Computed values

Task: estimate the r²SCAN result for LaTe [P6₃/mmc, hexagonal].
Answer: volume 35.1 Å³/atom
When LaTe (Fm-3m) is measured, the volume is 33.22 Å³/atom (diffraction).

Q: What does r²SCAN give for GdNi₂Sn₂ [P4/nmm, tetragonal]?
A: The volume is 19.2 Å³/atom.

Q: What does rev-vdW-DF2 give for SnH4 [I4/mmm]?
A: The volume is 9.1 Å³/atom.

Q: What does r²SCAN give for Mn2GaAl [I4/mmm]?
A: The volume is 14.0 Å³/atom.

Task: estimate the GGA-PBEsol result for zinc-blende ZnS [F4̄3m, cubic] (+0.8% (001) biaxial strain).
Answer: volume 19.3 Å³/atom
Experimentally, unstrained ZnS (F-43m) has a volume of 20.51 Å³/atom (diffraction).

Task: estimate the HSE06+D3 result for BaCdS₂ [Pnma, orthorhombic].
Answer: volume 25.4 Å³/atom
Experiment gives it a volume of 26.38 Å³/atom (diffraction).

Q: What does r²SCAN give for AlBPSb [P3m1, trigonal] (under 9 GPa)?
A: The volume is 17.9 Å³/atom.

Task: estimate the GGA-PBE result for CsBC2O6 [C2].
Answer: volume 14.4 Å³/atom